Simulation summary

compound, symmetry, system, functional, remark, result, experiment
Zn0.46In0.26Zr0.15Ga0.13O1.34 glass, -, -, r2SCAN+rVV10, a learned potential made the glass, specific mass 5.88 g/cc, -
monoclinic C3Mn2V4Zn3, C2/c, -, DFT (r2SCAN), -, magnetization M 0.42 μB per atom, -
triclinic O8TiV3, P1, at 300 K, r2SCAN+U, -, κph ∥ a 8.9 W m⁻¹ K⁻¹; lattice thermal conductivity κl in the b direction 7.2 W m⁻¹ K⁻¹; c-axis lattice thermal conductivity 7.3 W m⁻¹ K⁻¹, -
D03 CoFe3, -, at 600 K, DFT (r2SCAN), -, median MFP of heat-carrying phonons 23 nm; median phonon group velocity (heat-carrying modes) 3.0 km/s; median relaxation time τ of the heat carriers 6.9 ps, -
KBaNbS4, Pnma, -, r2SCAN+rVV10, -, main component Vzz of the EFG tensor at K 0.72 ×10²¹ V/m²; K-site field-gradient asymmetry parameter 0.44; absolute value of the nuclear quadrupole coupling constant of potassium 1.04 MHz; highest pure quadrupole resonance frequency of potassium 0.538 MHz; main component Vzz of the EFG tensor at Ba 7.43 ×10²¹ V/m²; Ba-site field-gradient asymmetry parameter 0.96, -
Sn0.67Al0.33O1.83 glass, -, -, r2SCAN+rVV10, a learned potential made the glass, k_min(300 K) in the Cahill-Pohl model 1.1 W m⁻¹ K⁻¹; glass-limit thermal conductivity from Cahill's formula for T ≫ ΘD 1.3 W m⁻¹ K⁻¹; longitudinal sound velocity 6.01 km/s; transverse acoustic velocity 3.16 km/s, -
monoclinic Au4Se5Si2Te, Cm, -, DFT-PBEsol, -, Hill-averaged shear modulus GH 8.97 GPa; Hill-averaged Young's modulus 24.07 GPa; Hill-averaged Poisson ratio 0.342; longitudinal wave velocity of the polycrystalline aggregate 2.242 km/s; polycrystalline transverse sound velocity 1.099 km/s; elastic-constant Debye temperature TD 124.9 K, -
hexagonal vanadium(IV) telluride (VTe2), P6_3mc, -, rVV10+SOC, -, DOS within ~0.2 eV of EF 0.899 states/eV per atom; largest atomic spin magnetic moment 1.299 Bohr magnetons; maximum absolute m_orb over all atomic sites 0.039 Bohr magnetons, -
triclinic ordered YSe1.75S0.25, P1, -, DFT (r2SCAN), -, bulk modulus divided by modulus of rigidity 1.78; longitudinal speed of sound 4.80 km/s; transverse wave speed cT 2.72 km/s; Debye-averaged speed of sound 3.03 km/s; Debye temperature 318 K; minimum lattice thermal conductivity κ_min 0.71 W m⁻¹ K⁻¹, -
hexagonal CScTeY, P-6m2, -, DFT (r2SCAN), -, calculated E_gap 0.00 eV, -
tetragonal BiMgZr, P4/nmm, -, DFT (r2SCAN), -, magnetization M 0.00 μB per atom, -
hexagonal SeTeW, P-6m2, -, r2SCAN+rVV10, -, electron occupation of the 4p subshell per selenium atom 4.3; normalized first moment of the occupied Se 4p projected density of states about the VBM -4.02 eV, -
rhombohedral O3SnZr, R-3, p-type conduction, r2SCAN+SOC, -, Seebeck coefficient α for a doping density of 1e+18/cm³ at 900 K 575 uV/K; Seebeck coefficient α for a doping density of 1e+19/cm³ at 900 K 378 uV/K; Seebeck coefficient α for a doping density of 1e+20/cm³ at 900 K 191 uV/K; Seebeck coefficient α for a doping density of 1e+21/cm³ at 900 K 57 uV/K, -
CaMg3Zn3, P63/m, -, DFT (r2SCAN), -, ωp 4.32 eV; rms electron group velocity at EF 5.96 ×10⁵ m/s; interconnect figure of merit ρλ 17.1 ×10⁻¹⁶ Ω m²; lowest free-carrier plasma energy 4.13 eV; maximum plasma frequency 4.41 eV; best-axis ρλ 17.1 ×10⁻¹⁶ Ω m², -
Li4PbO4, Cmcm, "(110) surface, ending in Li over 2 Li", DFT (r2SCAN), -, "surface relaxation Δz of the outer Li atoms (relative to the slab center, outward positive) -0.08 Å", -
Ag4C2S3O3, Pm, -, DFT-PBEsol, doubtful: the cell and its end members may not have kept one structure, mixing enthalpy with respect to P21/m Ag2CO3 and P21/m Ag2CS3 -23.65 meV per atom, -
trigonal Br6InNaTh, P-31c, -, hybrid DFT (HSE06), -, calculated smallest direct gap 3.81 eV; calculated fundamental gap including spin–orbit effects 3.53 eV; calculated lowest direct energy gap with spin–orbit effects 3.76 eV, -
triclinic CaCrO7P2, P-1, at 600 K, r2SCAN+U, -, κph ∥ a 2.1 W m⁻¹ K⁻¹; lattice thermal conductivity κl in the b direction 2.7 W m⁻¹ K⁻¹; c-axis lattice thermal conductivity 1.7 W m⁻¹ K⁻¹, -
NaFePO4, Pnma, (100) surface, "HSE06, as a correction to r2SCAN+rVV10", about 0.9 eV more on a face of like energy, surface IP (HSE06) 5.11 eV; surface hybrid-functional (HSE06) electron affinity at the most stable facet 1.03 eV, -
cubic AgTe8V4, F-43m, -, r2SCAN+rVV10, -, V/N 26.0 Å^3/atom, -
tetragonal dinickel boride (Ni2B), I4/mcm, -, DFT-PBEsol, -, V/N 8.5 Å^3/atom, volume 8.82 Å³/atom (diffraction)
Zr2Mn, C2/m, -, DFT (r2SCAN), -, main component Vzz of the EFG tensor at Mn 4.76 ×10²¹ V/m²; Mn-site field-gradient asymmetry parameter 0.74; absolute value of the nuclear quadrupole coupling constant of manganese 38.0 MHz; highest pure quadrupole resonance frequency of manganese 10.5 MHz, -
monoclinic Ga2Mn3O8, C2/m, -, r2SCAN+U, -, energy above the convex hull 12 meV per atom; volumetric mass density 5.08 g/cc, -
monoclinic Br2S2Zr, C2/m, -, r2SCAN+D3(BJ), -, ΔEf -1.54 eV/atom, -